Y₈Si₃Te₃S (space group R3̄m); r2SCAN+rVV10; energy above the convex hull: 86 meV per atom; cohesive energy E_c: 5.30 eV per atom; density of states at the Fermi level: 0.38 per eV per atom; γ_band: 13.3 mJ/(mol K²); ρ: 4.85 g/cm^3; SOC-corrected formation energy: -1.314 eV per atom
RhNiLa₃ (space group C2/m); r²SCAN; energy above the convex hull: 50 meV per atom; cohesive energy E_c: 4.80 eV per atom; density of states at the Fermi level: 0.86 per eV per atom; γ_band: 10.20 mJ/(mol K²); ρ: 6.72 g/cm^3
SrGe₂P₂ (space group R3̄m); r2SCAN+rVV10; isochoric heat capacity C_V at T = 50 K: 35.0 J/(mol K); isochoric heat capacity C_V at T = 100 K: 75.5 J/(mol K); isochoric heat capacity C_V at T = 200 K: 107.5 J/(mol K); isochoric heat capacity C_V at T = 298 K: 116.0 J/(mol K); isochoric heat capacity C_V at T = 600 K: 122.5 J/(mol K); isochoric heat capacity C_V at T = 1000 K: 124.0 J/(mol K)
V₂PtTe₆ (space group C2/m); r2SCAN+rVV10; energy above the convex hull: 67 meV per atom; cohesive energy E_c: 3.89 eV per atom; density of states at the Fermi level: 0.61 per eV per atom; γ_band: 13.05 mJ/(mol K²); ρ: 7.52 g/cm^3; SOC-corrected formation energy: -0.436 eV per atom
Fe₁₀O₁₁ (space group P1̄); r2SCAN+U; isochoric heat capacity C_V at T = 50 K: 50 J/(mol K); isochoric heat capacity C_V at T = 100 K: 178 J/(mol K); isochoric heat capacity C_V at T = 200 K: 357 J/(mol K); isochoric heat capacity C_V at T = 298 K: 433 J/(mol K); isochoric heat capacity C_V at T = 600 K: 498 J/(mol K); isochoric heat capacity C_V at T = 1000 K: 514 J/(mol K)
Sn₃GaCo₄ (space group Pmmm); PBEsol+DMFT; electronic specific heat coefficient C_el/T: 43.784 mJ/(mol K²)
SnBa₂Sb₂ (space group Cmc2₁); r2SCAN+rVV10; isochoric heat capacity C_V at T = 50 K: 75.5 J/(mol K); isochoric heat capacity C_V at T = 100 K: 107.5 J/(mol K); isochoric heat capacity C_V at T = 200 K: 120.0 J/(mol K); isochoric heat capacity C_V at T = 298 K: 122.5 J/(mol K); isochoric heat capacity C_V at T = 600 K: 124.0 J/(mol K); isochoric heat capacity C_V at T = 1000 K: 124.5 J/(mol K)
Zn₁₁Lu (space group Pm3̄m); r2SCAN, harmonic, at constant volume; harmonic phonon specific heat C_ph at 298 K using the r2SCAN functional: 287 J/(mol K)
schafarzikite-type NiSb₂O₄; harmonic phonons (r2SCAN+U+rVV10, with PBEsol+U's Born charges); high-to-low edge ratio of the lowest vibrational band gap in r2SCAN with a Hubbard U correction (1 if no gap exists): 1.06; E_ZPE (r²SCAN+U): 60.4 meV per atom; S_vib (298 K, r2SCAN+U): 162.4 J/(mol K); phonon heat capacity at 298 K in the harmonic approximation (r2SCAN+U): 137.9 J/(mol K)
Sr₄N₂Br (space group R3̄m); r2SCAN+rVV10; energy above the convex hull: 4 meV per atom; cohesive energy E_c: 3.89 eV per atom; density of states at the Fermi level: 0.13 per eV per atom; γ_band: 2.10 mJ/(mol K²); ρ: 4.10 g/cm^3
V₂TiC₂ (space group R3̄m); PBEsol+DMFT; electronic specific heat coefficient C_el/T: 5.125 mJ/(mol K²)
ZnRuBa₂O₆ (space group Fm3̄m), -1% uniaxial deformation along [111]; PBEsol+DMFT (remark: not the ground state); electronic specific heat coefficient C_el/T: 49.82 mJ/(mol K²)
Co₂Cu₃Mo (space group P6̄m2); PBEsol+DMFT; electronic specific heat coefficient C_el/T: 78.30 mJ/(mol K²)
Ru2CrSi (space group P4/mmm); r²SCAN; energy above the convex hull: 103 meV per atom; cohesive energy E_c: 5.60 eV per atom; density of states at the Fermi level: 0.27 per eV per atom; γ_band: 2.56 mJ/(mol K²); ρ: 9.16 g/cm^3
Lu₂C₃N₆ (space group C2/m); r²SCAN; minimum optical phonon frequency ω_min at the Γ point (imaginary modes negative): 98.48 cm⁻¹; direction-averaged CLTE at room temperature: 8.270 ×10⁻⁶ K⁻¹; macroscopic Grüneisen parameter at room temperature: 1.166; isobaric heat capacity C_p at room temperature: 179.9 J/(mol K); S at 298.15 K: 189.8 J/(mol K)
YbP₅ (space group P2₁/m); r²SCAN; energy above the convex hull: 13 meV per atom; cohesive energy E_c: 3.69 eV per atom; density of states at the Fermi level: 0.72 per eV per atom; γ_band: 10.14 mJ/(mol K²); ρ: 4.51 g/cm^3; SOC-corrected formation energy: -0.540 eV per atom
Sc2V2O7 (space group P-1); r2SCAN+U; isochoric heat capacity C_V at T = 50 K: 22 J/(mol K); isochoric heat capacity C_V at T = 100 K: 74 J/(mol K); isochoric heat capacity C_V at T = 200 K: 160 J/(mol K); isochoric heat capacity C_V at T = 298 K: 206 J/(mol K); isochoric heat capacity C_V at T = 600 K: 253 J/(mol K); isochoric heat capacity C_V at T = 1000 K: 266 J/(mol K)
iron platinum (FePt) (space group C2/m); r²SCAN; energy above the convex hull: 63 meV per atom; cohesive energy E_c: 5.45 eV per atom; density of states at the Fermi level: 0.65 per eV per atom; γ_band: 3.08 mJ/(mol K²); ρ: 14.89 g/cm^3; SOC-corrected formation energy: -0.264 eV per atom [lab value: FePt (P4/mmm): formation enthalpy = -45.9 kJ/mol; FePt (tetraferroplatinum, P4/mmm): density = 15.07 g/cm³]
ZrTi₄N₄ (space group I4/m), keeping the Hf₄ZrN₄ lattice; PBEsol+DMFT; electronic specific heat coefficient C_el/T: 14.931 mJ/(mol K²)
Mg6Pd3Sn (space group P4/mmm); r2SCAN, harmonic; band-edge frequency ratio f_upper/f_lower of the first phononic bandgap calculated with r2SCAN (1 if no gap exists): 1.37; E_ZPE (r2SCAN): 31.4 meV per atom; vib. entropy (298 K, r2SCAN): 345 J/(mol K)
InPt₂La (space group R3̄m); r²SCAN; energy above the convex hull: 25 meV per atom; cohesive energy E_c: 5.43 eV per atom; density of states at the Fermi level: 0.49 per eV per atom; γ_band: 4.64 mJ/(mol K²); ρ: 11.91 g/cm^3; SOC-corrected formation energy: -0.965 eV per atom
CuRu₄Ta₃ (space group Pmmm); PBEsol+DMFT; electronic specific heat coefficient C_el/T: 5.856 mJ/(mol K²)
Mg8InGa5 (space group I-4); r²SCAN; energy above the convex hull: 121 meV per atom; cohesive energy E_c: 2.20 eV per atom; density of states at the Fermi level: 0.47 per eV per atom; γ_band: 15.5 mJ/(mol K²); ρ: 3.75 g/cm^3
magnesium scandium sulfide (MgSc2S4) (space group C2/m); a learned potential, harmonic, at constant volume, without any electrons' part, on a structure that the potential relaxed and DFT didn't; MLIP harmonic C_V(298 K): 155.4 J/(mol K)